compound, space group, method, remark, atomic volume [Å³/atom], measured
Li4V2F9, P-3c1, r2SCAN+U, -, 10.0, -
rhombohedral barium titanate, -, r2SCAN meta-GGA, -, 13.0, volume = 12.84 Å³/atom (diffraction)
YPd4Au8, I4/mmm, r2SCAN meta-GGA, -, 18.1, -
TiTaCo2Al2Ni2, Cm, EAM (force field), doubtful: it relaxed to a cell whose proportions differ from the given one's by over 8%, 13.9, -
graphite (C), P63/mmc, optB88-vdW, -, 8.8, volume = 8.82 Å³/atom (diffraction)
BaMnO3, P-6m2, r2SCAN+U, -, 13.0, BaMnO3 (P63/mmc): volume = 13.54 Å³/atom (diffraction)
Co3TeI7, P1, r2SCAN+U+rVV10, -, 37.0, -
NaGe3O, R-3m, r2SCAN+rVV10, -, 18.9, -